TiSi2C3 (space group P3m1); PET-OMat-S (machine-learned potential) (remark: without LO-TO splitting); maximum zone-center phonon frequency (no LO-TO splitting): 795 cm-1
trigonal tantalum titanium molybdenum phosphide TaTiMoP3 (space group P3m1); PET-OMat-S (machine-learned potential); V/N: 15.2 Å³ per atom
rock salt SrS, under biaxial strain of +1.5% in the (001) plane; SevenNet-0 (machine-learned potential); ΔE vs. the undeformed cell: 4.122 meV per atom; average in-plane stress (tensile positive): 1.516 GPa
Ge7Si (space group R3); PBEsol; a-axis lattice constant: 9.749 Å; unit cell dimension c: 5.992 Å
rhombohedral magnesium mercury oxide MgHgO2 (space group R-3m); r2SCAN+rVV10; density: 8.12 g/cm³; energy relative to competing phases: 1 meV per atom; E_coh: 3.80 eV atom⁻¹
orthorhombic hafnium zirconium hydride HfZrH2 (space group Pmmm); r2SCAN; magnetic moment per atom: 0.00 μB per atom
zinc-blende InP (space group F-43m), +3% uniaxial strain along [001], other dimensions held; Vashishta (force field); ΔE vs. the undeformed cell: 6.849 meV per atom; uniaxial stress σ (positive in tension): 2.639 GPa
monoclinic CsSrAsO4 (space group P21/m); r2SCAN; density: 4.28 g/cm³; E_coh: 4.63 eV atom⁻¹
trigonal calcium copper sulfide CaCu2S2 (space group P-3m1); r2SCANh; calculated band gap Eg: 2.34 eV
cubic Rh-Hf-Sn compound Rh2HfSn (space group Fm-3m); r2SCAN; density: 12.43 g/cm³; E_coh: 5.93 eV atom⁻¹; DOS at EF: 0.75 per eV per atom
hexagonal magnesium gold antimonide Mg6AuSb2 (space group P63/mcm); r2SCAN; calculated band gap Eg: 0.00 eV
wolframite-type ScNbO4; r2SCANh; calculated smallest direct band-gap energy Eg,dir: 4.97 eV; density: 4.84 g/cm³; energy relative to competing phases: -58 meV per atom; vs experiment: band gap 4.8 eV (monoclinic wolframite-type, powder, UV-vis diffuse reflectance)
cubic La-In compound LaIn3 (space group Pm-3m); PET-OMAD-S (machine-learned potential) (remark: without LO-TO splitting); maximum zone-center phonon frequency (no LO-TO splitting): 138 cm-1
β-LiAsSe2; r2SCAN+rVV10; density: 4.54 g/cm³; energy relative to competing phases: -22 meV per atom; E_coh: 3.16 eV atom⁻¹
pyrochlore Y2Ru2O7; HSE06; calculated band gap Eg: 1.58 eV
tetragonal cesium bismuth chloride Cs4BiCl (space group I41/a); PBE; density: 3.42 g/cm³; energy relative to competing phases: 44 meV per atom; E_coh: 2.00 eV atom⁻¹; DOS at EF: 0.04 per eV per atom